Within LDA, ZrMoCl4 in P2/m is found to have a theoretical bandgap of 0.00 eV.

Within HSE06, ScGaN$_2$ in P3m1, #156 is found to have a theoretical bandgap of 3.48 eV.

CdTe (+3.6% biaxial strain in the (001) plane, other dimensions held) was studied in PW91, where its theoretical bandgap equals 0.42 eV. Experimentally, unstrained CdTe (zinc blende, F-43m) has a band gap of 1.5 eV.

Within PBE, Pt2Ga in Fm-3m is found to have a theoretical bandgap of 0.00 eV.

Within HSE06, SeBr$_2$Cl$_2$ in P2/c, #13 is found to have a theoretical bandgap of 2.92 eV.

Be$_4$SeS$_3$ in P$\bar{4}$3m, #215 was studied in GW (G0W0@PBE), where its theoretical bandgap equals 3.88 eV.

Within HSE06@PBE, a 2D form of As$_2$S$_3$ (+2% uniaxial strain in its plane, at right angles to a shortest lattice vector) is found to have a theoretical bandgap of 2.74 eV.

Within HSE06, ordered Rb0.5K0.5IO3 in P21/c is found to have a theoretical bandgap of 5.57 eV.

Within optB88-vdW, IrCuGa$_2$ in P4/mmm, #123 (remark: doubtful: it relaxed to a cell whose proportions differ from the given one's by over 8%) is found to have a theoretical bandgap of 0.00 eV.

Within PBE, TiN (+1.6% uniaxial strain along [001], other dimensions held) is found to have a theoretical bandgap of 0.00 eV. In the lab, unstrained TiN (rock-salt (B1), Fm-3m) shows a band gap of 0 eV (a metal, no gap).

Within GW (G0W0@PBE), ScInN$_2$ in P4/mmm, #123 (+1.2% shear strain between [001] and [110]) is found to have a theoretical bandgap of 1.18 eV.

Within HSE06, Mg$_2$Zn$_2$Ta$_2$O$_9$ in P$\bar{3}$c1, #165 is found to have a theoretical bandgap of 5.44 eV.

Within GW (G0W0@LDA), alpha-Mg$_3$Sb$_2$ (-1.5% biaxial strain in the (0001) plane) is found to have a theoretical bandgap of 0.60 eV. Measurements on unstrained Mg3Sb2 (α, P-3m1) find a band gap of 0.82 eV (298 K).

CsAuTeO5 in Cmcm was studied in HSE06, where its theoretical bandgap equals 3.29 eV.

Within GLLB-SC, InGaN2 in P-4m2 (-1.2% uniaxial strain along [001]) is found to have a theoretical bandgap of 1.13 eV. Measurements on In0.5Ga0.5N (alloy, wurtzite, P63mc) find a band gap of 1.75 eV (film, 295 K, optical absorption).

Fr3AlCl6 in Pbcm was studied in r²SCAN+rVV10, where its theoretical bandgap equals 5.09 eV.

Within LDA, beta-Ge$_3$N$_4$ is found to have a theoretical bandgap of 2.25 eV.

Within PBE0, AlBP$_2$ in P$\bar{4}$m2, #115 (+2% uniaxial strain along [100]) is found to have a theoretical bandgap of 2.07 eV.

a Ge$_2$Si$_3$(001) slab in C2/m, #12 (16.1 Å film, hydrogen-capped) was studied in HSE06@PBE, where its theoretical bandgap equals 1.50 eV.

BeZn$_2$S$_2$Se in P3m1, #156 (+3% biaxial strain in the (0001) plane) was studied in PBEsol+U, where its theoretical bandgap equals 1.99 eV.

Within LDA, fluorite-type LuH2 in Fm-3m (at 4 GPa) is found to have a theoretical bandgap of 0.00 eV. Experiment gives LuH2 (cubic fluorite, Fm-3m) at ambient pressure a band gap of 0 eV (metallic, no gap).

a chalcopyrite CdSnAs$_2$(110) slab (8.6 Å film) was studied in PBEsol+D3(BJ), where its theoretical bandgap equals 0.65 eV. Experiment gives bulk CdSnAs2 (chalcopyrite, I-42d) a band gap of 0.26 eV.

BaSr$_3$Sb$_2$O in I4mm, #107 was studied in HSE06, where its theoretical bandgap equals 1.38 eV.

antifluorite Na2S in Fm-3m (at 6 GPa) was studied in PBEsol, where its theoretical bandgap equals 2.93 eV.

NbO$_2$I in Pnma, #62 was studied in r²SCAN+rVV10, where its theoretical bandgap equals 1.36 eV.

Cu2AlBSe4 in I-4 was studied in PBEsol0, where its theoretical bandgap equals 3.23 eV.

SrLa$_2$Mg$_2$Sn$_3$ in P4/mmm, #123 was studied in r2SCAN, where its theoretical bandgap equals 0.00 eV.

MoTe2 in P-6m2 was studied in r²SCAN+D4, where its theoretical bandgap equals 1.13 eV. When MoTe2 (2H) is measured, the band gap is 1.0 eV (bulk, approximate value).

rock-salt MgS in Fm-3m (+1% biaxial strain in the (001) plane) was studied in GW (G0W0@PBE), where its theoretical bandgap equals 4.16 eV.

VCoSi in F$\bar{4}$3m, #216 was studied in vdW-DF-cx, where its theoretical bandgap equals 0.58 eV.

Within r²SCAN+U, BiCrO3 in R3c is found to have a theoretical bandgap of 2.62 eV. As measured, BiCrO3 (C2/c) has a band gap of 2.7 eV (approximate value).

LaPbGe in P$\bar{6}$m2, #187 was studied in PBEsol+SOC, where its theoretical bandgap equals 0.00 eV.